Computed values

schiavinatoite (NbBO4); r2SCAN, at 300 K with vibrations; volume at 300 K with vibrations by r2SCAN: 8.95 Å³ per atom [experiment: volume 8.81 Å³/atom (diffraction)]